| Compound | Space group | System | experiment | Method | Remark | Result |
|---|---|---|---|---|---|---|
| Hf8C4ON3 | No. 166 | - | - | r2SCAN meta-GGA | - | L* 78; a* (CIELAB colour) 2; CIELAB b* 43; C* (CIELAB color) 43 |
| Ba3Ta2S8 | No. 166 | - | - | r2SCAN+rVV10 | - | main component Vzz of the EFG tensor at Ta -7.24 ×10²¹ V/m²; (Vxx − Vyy)/Vzz at the Ta site 0.00; Ta quadrupolar coupling magnitude 555 MHz; position of the highest-frequency peak in the tantalum NQR spectrum 119 MHz |
| Mn2AuC | No. 194 | - | - | r2SCAN meta-GGA | - | volume 12.3 Å^3/atom |
| cubic perovskite potassium magnesium hydride | - | - | - | r2SCAN meta-GGA | - | maximum polar LO phonon wavenumber 1307 cm^-1 |
| YbPtIn4 | No. 63 | - | - | r2SCAN meta-GGA | - | density of states at the Fermi level 0.46 per eV per atom |
| La2AsTe | No. 123 | - | - | GGA-PBEsol | - | direction-averaged resistivity scaling figure of merit (ρ0λ) 21.30 10⁻¹⁶ Ω m²; resistivity–mean free path product in the basal plane 21.01 10⁻¹⁶ Ω m²; ρ0 × λ (∥ c) 21.93 10⁻¹⁶ Ω m²; Poisson's ratio νH in the Hill approximation 0.274; polycrystalline longitudinal sound velocity 4.214 km s⁻¹; polycrystalline transverse sound velocity 2.353 km s⁻¹ |
| Cu2CdHfSe4 | Fmm2 | - | - | revM06 | - | calculated VBM–CBM gap 3.75 eV |
| ordered NaInSe1.5S0.5 | No. 5 | - | - | r2SCAN+rVV10 | - | In 5s orbital occupancy per atom 1.0; band center ε_5s − E_VBM of occupied In states -5.71 eV; In 5p orbital occupancy per atom 1.6; Se 4p orbital occupancy per atom 4.8; band center ε_4p − E_VBM of occupied Se states -1.48 eV; S 3p orbital occupancy per atom 4.9 |
| O as an interstitial at the interface of CoSi2(001) on Si(001), sevenfold | - | 0.84×10¹⁴ per cm² | - | r2SCAN meta-GGA | another sort of site lies lower; the contact is strongly strained; an idealized interface; this method failed its lab check | solute segregation energy ΔE_seg referenced to a bulk-like site in Si -0.24 eV; segregation energy from bulk CoSi2 -1.47 eV |
| AcAs | No. 225 | - | - | r2SCAN+rVV10 | - | magnetic moment per atom 0.00 μ_B/atom |
| rock-salt TbN(100)/hexagonal MoSe2(0001) heterointerface | - | - | - | r2SCAN+rVV10 with HSE06 band edges | 4f levels left out | VBO (TbN − MoSe2) 0.937 eV; CBO (TbN − MoSe2) 0.265 eV |
| ScAl(BO3)2 | No. 148 | temperature: 300 | - | HSE06 hybrid DFT | - | HSE06 BTE lattice thermal conductivity κL in the best-conducting direction at 300 K 21.84 W/(m K); average isotopically pure lattice thermal conductivity at 300 K (BTE, HSE06) 21.05 W/(m K); four-phonon scattering rate normalized to the total rate for heat-carrying phonons at 300 K (BTE at the HSE06 level) 3.1 %; phonon MFP at 50% of cumulative κL at 300 K from the HSE06 Boltzmann transport equation 39.7 nm; lattice contribution to the a-axis thermal conductivity at 300 K (HSE06 + BTE) 21.84 W/(m K); lattice thermal conductivity along the b axis at 300 K from the Boltzmann transport equation with HSE06 21.84 W/(m K) |
| Ta2TiSiC4 | No. 156 | +2% equibiaxial strain in (10-10) | - | MACE-MPA-0 (machine-learned potential) | - | volume 13.1 Å^3/atom |
| aluminum thiophosphate (AlPS4) | No. 12 | - | - | r2SCAN+rVV10 | - | Al 3p orbital occupancy per atom 1.7; P 3p orbital occupancy per atom 2.8; S 3p orbital occupancy per atom 4.5; band center ε_3p − E_VBM of occupied S states -2.78 eV |
| alpha-quartz GeO2 | P3121 | vacancy of Ge next to interstitial H | - | HSE06 hybrid DFT | v_Ge–H_i can rearrange into a lower defect; v_Ge can rearrange into a lower defect | association energy for Fermi energy at mid-gap (energy released on pairing) 1.96 eV; association energy for neutral pair from neutral constituents (energy released on pairing) 4.38 eV |
| TlCr4VS8 | No. 8 | - | - | r2SCAN shifted to the HSE06 gap | - | b-axis refractive index at 589 nm 3.61; n (λ = 589 nm, E at 32° to a) 3.15; refractive index at 47° from [001] at a wavelength of 589 nm 3.35 |
| CoMn2SiO4 | No. 8 | - | - | r2SCAN+U | - | K0 105 GPa |
| SrRhSi | No. 129 | - | - | GGA-PBEsol | without LO-TO splitting | highest phonon wavenumber at q = 0 (without LO–TO splitting) 356 cm^-1 |
| Ni4RhIn(11-20) | No. 156 | - | - | r2SCAN meta-GGA | perhaps lowered by a distortion | γ_surf 1.57 J/m² |
| rubidium metasilicate (Rb2SiO3) | No. 64 | - | Rb2SiO3 (P21/c): volume = 19.01 Å³/atom (diffraction) | HSE06 hybrid DFT | - | volume 18.9 Å^3/atom |
| Ca5Ag2In | I4/mcm | - | - | r2SCAN meta-GGA | - | Re εr at 633 nm wavelength -10; dielectric loss factor ε″ at 633 nm wavelength 9.6 |
| TlInNpCl6 | No. 102 | - | - | r2SCAN+U | - | nearest-neighbour bond length d(Np–Cl) 2.61 Å; nearest-neighbour bond length d(In–Cl) 3.11 Å; nearest-neighbour bond length d(Tl–Cl) 3.18 Å |
| BaPt2S3 | No. 92 | mobile holes (h⁺) | - | r2SCAN + spin-orbit coupling | The undoped crystal's own electrons and holes change the coefficient by 10 μV/K or more up to 10¹⁸ per cm³ at 900 K, and the second set's often at heavier doping and lower temperature too. Those values hang on the gap, and on giving electrons and holes the same relaxation time. r2SCAN usually makes a gap too narrow | highest power factor normalised by the relaxation time at 300 K 7.4 ×10¹⁰ W/(m K² s); highest power factor normalised by the relaxation time at 600 K 21 ×10¹⁰ W/(m K² s); highest power factor normalised by the relaxation time at 900 K 31 ×10¹⁰ W/(m K² s) |
| Nb2WAlC2 | No. 156 | neutral Vac(W) (6-fold site), 48 atoms/cell | - | HSE06 hybrid DFT | - | DOS near EF (about ±0.4 eV) 0.276 states/eV per atom |